DFT results

D022 TaAl3 in I4/mmm | PET-OMAD-S (machine-learned potential) | coefficient of linear expansion at 300 K averaged over the three principal axes 13.31 ppm/K | Grüneisen parameter at 300 K 2.111 | constant-pressure heat capacity at 300 K 90.80 J/(mol K) | entropy at 298.15 K 100.40 J/(mol K) [observed: linear thermal expansion coefficient 11.7 10⁻⁶/K]
xenotime YPO4 in I41/amd | r2SCAN, quasi-harmonic to first order, at constant pressure, with the electrons' part, if any | constant-pressure heat capacity Cp at 300 K computed with the r2SCAN functional 99.0 J/(mol K) [observed: heat capacity 99.24 J/(mol K) (298.15 K, experimental value quoted from Gavrichev et al. 2010)]
TiV2H6 in I4/mmm, element: H | PBEsol, harmonic | ratio of upper to lower edge frequency of the lowest phonon band gap (PBEsol, 1 if no gap) 3.36 | ZPE (PBEsol) 178.3 meV atom⁻¹ | S_vib (298 K, PBEsol) 76.5 J/(mol K) | PBEsol harmonic phonon heat capacity CV at 298 K 78.3 J/(mol K) | PBEsol hydrogen phonon band center 1314 cm⁻¹ | DFT-PBEsol per-axis ⟨u²⟩^(1/2) of H at T = 298 K 0.123 Å
Al2Ru3La5 in I213 | a learned potential, quasi-harmonic to first order, at constant pressure, on a structure that the potential relaxed and DFT didn't | MLIP-predicted specific heat at constant pressure at 300 K 242 J/(mol K)
SnRa2O4 in I4/mmm | PBEsol, harmonic | ratio of upper to lower edge frequency of the lowest phonon band gap (PBEsol, 1 if no gap) 1.06 | ZPE (PBEsol) 45.4 meV atom⁻¹ | S_vib (298 K, PBEsol) 203.0 J/(mol K) | PBEsol harmonic phonon heat capacity CV at 298 K 151.2 J/(mol K)
Ta in Im-3m | PBEsol | coefficient of linear expansion at 300 K averaged over the three principal axes 6.644 ppm/K | Grüneisen parameter at 300 K 1.753 | constant-pressure heat capacity at 300 K 25.42 J/(mol K) | entropy at 298.15 K 41.15 J/(mol K) [observed: linear thermal expansion coefficient 6.5 10⁻⁶/K (bcc, 293 K), Grüneisen parameter 1.75 (from cV/beta extrapolated to 0 K), heat capacity 25.4 J/(mol K) (298 K), standard entropy 41.5 J/(mol K) (298 K)]
KCrO2 in R-3m | harmonic phonons (r2SCAN+U, with PBE+U's Born charges) | vibrational heat capacity Cv at 298 K from r2SCAN+U harmonic phonons 78.4 J/(mol K)
rock-salt RbF in Fm-3m | PBE | coefficient of linear expansion at 300 K averaged over the three principal axes 39.17 ppm/K | Grüneisen parameter at 300 K 1.715 | constant-pressure heat capacity at 300 K 51.26 J/(mol K) | entropy at 298.15 K 83.82 J/(mol K) [observed: linear thermal expansion coefficient 27.5 10⁻⁶/K (295 K), Grüneisen parameter 1.4 (298 K, thermodynamic Grüneisen parameter), heat capacity 50.51 J/(mol K) (298.15 K), standard entropy 77.7 J/(mol K) (298 K)]